DFT results

* LaGdCuTiO6 [P1]: r2SCAN+U (remark: the magnetic order is undecided) largest local moment 6.85 μB, μ_0M_s 0.68 T, energy of the lowest non-ferromagnetic order relative to the ferromagnetic state -59 meV per magnetic atom
* Nb12O29 [C2/m]: r²SCAN (remark: the magnetic order is undecided) largest local moment 0.10 μB, μ_0M_s 0.03 T, modulus of the electron spin polarization P(E_F) 57 %, energy of the lowest non-ferromagnetic order relative to the ferromagnetic state 7 meV per magnetic atom
* dolerophanite (copper oxysulfate): r2SCAN+U largest local moment 0.70 μB, μ_0M_s 0.00 T, energy of the lowest non-ferromagnetic order relative to the ferromagnetic state -6 meV per magnetic atom [experiment: ordered moment = 0.86 μB (monoclinic dolerophanite, for Cu, 1.5 K, neutron powder diffraction); CuS0.5O2.5 (alloy, C2/m): saturation moment per atom = 0.0575 μB (along b, 1.5 K, neutron diffraction)]
* TiV4W8Hg2 [P2_1/m]: r²SCAN (remark: the magnetic order is undecided) largest local moment 1.17 μB, μ_0M_s 0.00 T, modulus of the electron spin polarization P(E_F) 0.00 %, energy of the lowest non-ferromagnetic order relative to the ferromagnetic state -4 meV per magnetic atom
* MgFe2Ir4Al [P4mm]: r²SCAN largest local moment 3.40 μB, μ_0M_s 0.00 T, modulus of the electron spin polarization P(E_F) 0.00 %, energy of the lowest non-ferromagnetic order relative to the ferromagnetic state -33 meV per magnetic atom
* MnFeRu2 [Ama2]: PBEsol largest local moment 1.43 μB, μ_0M_s 0.01 T, modulus of the electron spin polarization P(E_F) 10 %
* MnPd7Ge2 [I4/mmm]: r²SCAN largest local moment 4.27 μB, μ_0M_s 0.00 T, modulus of the electron spin polarization P(E_F) 0.00 %, energy of the lowest non-ferromagnetic order relative to the ferromagnetic state -25 meV per magnetic atom
* NiAl15W8O48 [C2]: HSE06 (remark: the magnetic order is undecided) largest local moment 0.87 μB, μ_0M_s 0.02 T
* Co2VO5 [C2/m]: r2SCAN+U largest local moment 2.54 μB, μ_0M_s 0.00 T, energy of the lowest non-ferromagnetic order relative to the ferromagnetic state -26 meV per magnetic atom
* Zn3Mn4GeN8 [R3m]: r²SCAN (remark: the magnetic order is undecided) largest local moment 2.98 μB, μ_0M_s 0.14 T, modulus of the electron spin polarization P(E_F) 29 %
* marokite (CaMn2O4): r2SCAN+U largest local moment 3.30 μB, μ_0M_s 0.00 T, energy of the lowest non-ferromagnetic order relative to the ferromagnetic state -33 meV per magnetic atom [experiment: ordered moment = 3.6 μB (orthorhombic, for Mn, 4.2 K)]
* EuPtTiTe5 [P-1]: r²SCAN (remark: the magnetic order is undecided) largest local moment 6.85 μB, μ_0M_s 0.32 T, energy of the lowest non-ferromagnetic order relative to the ferromagnetic state 1 meV per magnetic atom
* Ru3Be [P6_3/mmc]: r²SCAN largest local moment 0.42 μB, μ_0M_s 0.00 T, modulus of the electron spin polarization P(E_F) 0.00 %, energy of the lowest non-ferromagnetic order relative to the ferromagnetic state -4 meV per magnetic atom
* NbCrP3 [C2/m]: r2SCAN+rVV10 largest local moment 1.84 μB, μ_0M_s 0.00 T, modulus of the electron spin polarization P(E_F) 0.00 %, energy of the lowest non-ferromagnetic order relative to the ferromagnetic state -53 meV per magnetic atom
* Sr3MgO [Pm-3m]: r2SCAN+rVV10 (remark: the magnetic order is undecided) largest local moment 0.08 μB, μ_0M_s 0.03 T, modulus of the electron spin polarization P(E_F) 14 %
* niobium dioxide [P2_1/c]: r²SCAN largest local moment 0.33 μB, μ_0M_s 0.00 T, modulus of the electron spin polarization P(E_F) 0.00 %, energy of the lowest non-ferromagnetic order relative to the ferromagnetic state -26.1 meV per magnetic atom